| Crystal | Space group | Case | Method | Remark | Result | expt. |
|---|---|---|---|---|---|---|
| K2 Li1 P1 | Cmcm, no. 63 | - | r2SCAN + SOC | - | spin splitting of the valence band 0.00 meV; VB spin-splitting coefficient α 0.00 eV Å; energy separation of the spin-split conduction bands 0.00 meV; k-linear conduction-band spin-splitting coefficient 0.00 eV Å | - |
| Ni5Zn | P-62m | - | DFT-r2SCAN | - | g(E_F) 1.34 per eV per atom | - |
| sudovikovite (PtSe2) | - | - | DFT (LDA) | doubtful: it relaxed to a cell whose proportions differ from the given one's by over 8% | volume 19.3 Å³/atom | volume = 20.18 Å³/atom (diffraction) |
| Ag3 V1 | Pm-3m, no. 221 | constrained to the VPd3 lattice | SevenNet-l3i5 (machine-learned potential) | - | lowest ω_opt(Γ) (< 0 if imaginary) 127.5 1/cm | - |
| Nb1 Se4 Y1 | C2/c, no. 15 | biaxially strained by -1% in the (010) plane | PET-MAD-S 1.6 (machine-learned potential) | - | volume 24.7 Å³/atom | - |
| ordered BeSiP1.5Sb0.5 | C2, no. 5 | constrained to the Be2Si2P3As lattice | DFT-r2SCAN | - | bulk modulus B_0 113 GPa | - |
| ordered InP0.25As0.75(100) | Pmn21, no. 31 | 8.5 Å thick film | PBEsol+D3 | doubtful: it includes the strain energy of another functional's geometry | E_surf 0.72 J/m^2 | - |
| Pb3FeF9·H2O | P-1, no. 2 | - | r2SCAN+U | - | energy above the ground-state hull 0.0 meV atom⁻¹; theoretical density 6.72 g/cc; energy of formation including the spin-orbit interaction -2.256 eV atom⁻¹ | - |
| Co1 Cu2 Sc2 | I4/mmm, no. 139 | - | DFT-r2SCAN | - | mean atoms-in-molecules (AIM) basin volume for Sc 10.8 Å^3; mean atoms-in-molecules (AIM) basin volume for Co 20.9 Å^3; mean atoms-in-molecules (AIM) basin volume for Cu 16.5 Å^3 | - |
| Mg1 O7 Se2 | P-1, no. 2 | - | DFT-HSE06 | - | optical dielectric constant 2.47; optical index n 1.57; linear birefringence 0.052; reflectivity below the band gap 0.049; high-frequency polarizability α_∞ 11.8 Å³ per formula unit | - |
| C12H17ClN4O | P-1, no. 2 | - | r2SCAN+rVV10 | - | elastic constant C44 9.5 GPa; elastic constant C55 2.9 GPa; elastic constant C66 7.6 GPa; elastic constant C14 -2.8 GPa; elastic constant C15 0.6 GPa; elastic constant C16 -5.0 GPa | - |
| Ca2LaFe2GaO8 | Pm | - | r2SCAN+U shifted to the HSE06 gap | - | long-wavelength index of refraction 2.03; optical dielectric constant 4.14; index of refraction at 589 nm 2.09; static electronic birefringence 0.044; optical anisotropy Δn (589 nm) 0.052; Abbe number V_d 24 | - |
| Ir2 Ru3 W3 | Pmmm, no. 47 | - | DFT-r2SCAN | - | elastic constant C44 270 GPa; elastic constant C55 231 GPa; elastic constant C66 225 GPa | - |
| Ag4 Ga2 In2 Mg3 | P-3m1, no. 164 | - | DFT-r2SCAN | - | modulus of rigidity 16.9 GPa; E-modulus 46.7 GPa; Poisson ratio (ν) 0.38; theoretical density 6.56 g/cc; inverse volume compressibility 62.8 GPa; universal anisotropy factor A_U 0.74 | - |
| Ba1 Ga1 Pd1 Pt1 | R3m, no. 160 | - | DFT-r2SCAN | - | electronic density of states N(E_F) with SO coupling 0.46 per eV per atom | - |
| O6 Pt1 Sr2 Ti1 | I4/m, no. 87 | electrons in the conduction band | r2SCAN + SOC | The undoped crystal's own electrons and holes change the coefficient by 10 μV/K or more up to 10¹⁸ per cm³ at 900 K, and the second set's often at heavier doping and lower temperature too. Those values hang on the gap, and on giving electrons and holes the same relaxation time. r2SCAN usually makes a gap too narrow. HSE06 gives these bands a gap of 2.48 eV | highest power factor normalised by the relaxation time at room temperature with a Seebeck coefficient of magnitude no less than 100 microvolts per K 17 ×10¹⁰ W/(m K² s) | - |
| K6CoS4 | P63mc | - | r2SCAN+rVV10 shifted to the HSE06 gap | - | RI at 589 nm (polarization ⊥ c) 1.93; refractive index along the c axis at 589 nm 1.91 | - |
| Cd1 La3 O1 | Pm-3m, no. 221 | - | WC | doubtful | N(E) within ~0.2 eV of E_F 0.640 states/eV per atom | - |
| ordered CrAs0.25P0.75 | Pmm2, no. 25 | - | DFT-r2SCAN | - | volume 15.0 Å³/atom | - |
| Bi2 Mg1 O6 Sn1 | R3, no. 146 | - | DFT-r2SCAN | - | modulus of rigidity 43.8 GPa; E-modulus 114 GPa; Poisson ratio (ν) 0.30; theoretical density 8.17 g/cc; inverse volume compressibility 89.2 GPa; universal anisotropy factor A_U 1.7 | - |
| quadruple perovskite YCu3Fe4O12(100) | Im-3, no. 204 | top layer half a layer of Fe, then 2 O, from the bulk band edges | DFT-HSE06 | - | E_vac − E_CBM 5.31 eV | - |
| Am1 Mo1 O4 | C2/c, no. 15 | - | r2SCAN+U | - | magnetic moment 1.17 μ_B/atom | - |
| Ba1 Co1 O8 S2 | P-1, no. 2 | - | r2SCAN+U | - | vibrational contribution to the free energy at 50 K 88 meV atom⁻¹; vibrational contribution to the free energy at 100 K 86 meV atom⁻¹; vibrational contribution to the free energy at 200 K 75 meV atom⁻¹; vibrational contribution to the free energy at 298 K 58 meV atom⁻¹; vibrational contribution to the free energy at 600 K -27 meV atom⁻¹; vibrational contribution to the free energy at 1000 K -191 meV atom⁻¹ | - |
| Ba2YSe3 | C2/m | at 600 K | r2SCAN+rVV10 | - | median phonon MFP for thermal transport 24 nm; median group velocity of heat-carrying phonons 2.0 km/s; median lifetime of heat-carrying phonons 8.7 ps | - |